Computed values

AsBGaSb (space group R3m), +2.4% (0001) biaxial strain by HSE06@PBE -> calculated smallest direct gap 1.132 eV
tetragonal calcium acetylide by PBE -> calculated smallest direct gap 2.388 eV
half-Heusler titanium cobalt antimonide (space group F-43m), -1.2% (001) biaxial strain by WC -> calculated smallest direct gap 1.806 eV
Hf2N2S (space group P-3m1), at 3 GPa by WC -> calculated smallest direct gap 1.892 eV
AlBN2 (space group P3m1), +1.2% (10-10) biaxial strain by HSE06 -> calculated smallest direct gap 6.236 eV
Br5ClGeHg, free-standing 2D crystal by HSE06@PBE -> calculated smallest direct gap 2.547 eV
gallium yttrium nitride GaYN2 (space group P-4m2) by PBE -> calculated smallest direct gap 1.669 eV
Al2BP3 (space group I-4m2), uniaxial strain ∥ [100]: +1% by AM05 -> calculated smallest direct gap 0.863 eV
rock-salt MgSe (space group Fm-3m), -1.5% uniaxial strain along [110] by GW (G0W0 from PBEsol) -> calculated smallest direct gap 3.805 eV [expt.: unstrained MgSe (zincblende, F-43m): band gap = 4.0 eV]
cubic boron monoarsenide (space group F-43m), +1.2% (111) biaxial strain by PBEsol -> calculated smallest direct gap 3.085 eV [expt.: unstrained BAs (zinc blende, F-43m): smallest direct gap = 4.12 eV (300 K, spectroscopic ellipsometry)]
rhombohedral aluminum trifluoride by PBEsol+D3 -> calculated smallest direct gap 7.678 eV [expt.: band gap = 11.0 eV (approximate value)]
BeS2SeZn2 (space group P3m1), +3% (0001) biaxial strain by GW (G0W0 from LDA) -> calculated smallest direct gap 2.854 eV
vanadium iron antimonide VFeSb (space group F-43m) by BLYP -> calculated smallest direct gap 0.927 eV
tin(II) sulfate (SnSO4), free-standing 2D crystal by PW91 -> calculated smallest direct gap 4.450 eV
zinc-blende ZnSe by RPBE -> calculated smallest direct gap 1.166 eV [expt.: band gap = 2.58 eV (sphalerite, at Γ)]
antifluorite dilithium selenide by PBEsol -> calculated smallest direct gap 3.355 eV
perovskite KMgF3 (space group Pm-3m) by PBE -> calculated smallest direct gap 7.095 eV
B2 lithium iodide by GW (G0W0 from PBE) -> calculated smallest direct gap 3.429 eV [expt.: LiI (NaCl structure, Fm-3m): band gap = 6.1 eV]
zinc-blende gallium(III) phosphide by PBEsol -> calculated smallest direct gap 1.810 eV [expt.: smallest direct gap = 2.78 eV (E0 end point of the alloy series)]
titanium orthosilicate (TiSiO4) (space group Cmmm), at 5 GPa by PBE -> calculated smallest direct gap 1.145 eV
indium aluminum nitride InAlN2 (space group P3m1) by HSE06 -> calculated smallest direct gap 1.730 eV [expt.: Al0.5In0.5N (alloy, wurtzite, P63mc): optical gap = 2.56 eV (film, sputtered on sapphire, degenerate n-type 10^20-10^21 cm-3, Burstein-Moss shifted)]
zirconium(IV) sulfide (ZrS2) (space group P2_1/c) by HSE06@PBE -> calculated smallest direct gap 1.922 eV
Ge2InO6Ta (space group P4/mmm) by PBE -> calculated smallest direct gap 1.592 eV
NaLiSiH6 (space group F-43m), (110) surface, 10.0 Å film by PBE -> calculated smallest direct gap 1.759 eV
Ge2Te5Y2 (space group P-3m1) by HSE06 -> calculated smallest direct gap 1.323 eV
strontiofluorite (strontium difluoride), -0.8% (001) biaxial strain by HSE06@PBE -> calculated smallest direct gap 9.213 eV
ZnO (space group F-43m), at 15 GPa by PBEsol -> calculated smallest direct gap 0.727 eV [expt.: ZnO (zinc blende, F-43m) at ambient pressure: band gap = 3.27 eV]
1T-hafnium disulphide by GW (G0W0 from PBE) -> calculated smallest direct gap 2.811 eV
cubic diamond (carbon) by PBE -> calculated smallest direct gap 5.582 eV [expt.: smallest direct gap = 7.3 eV (diamond)]
scandium indium nitride Sc5InN6 (space group Cmmm), -1% (100) biaxial strain by LAK -> calculated smallest direct gap 1.102 eV
dipotassium telluride (K2Te) (space group Fm-3m), at 1.5 GPa by PBEsol -> calculated smallest direct gap 2.475 eV
SSeSn, free-standing 2D crystal, bilayer, 0° twist, Se atop Se by revPBE+D3 -> calculated smallest direct gap 1.198 eV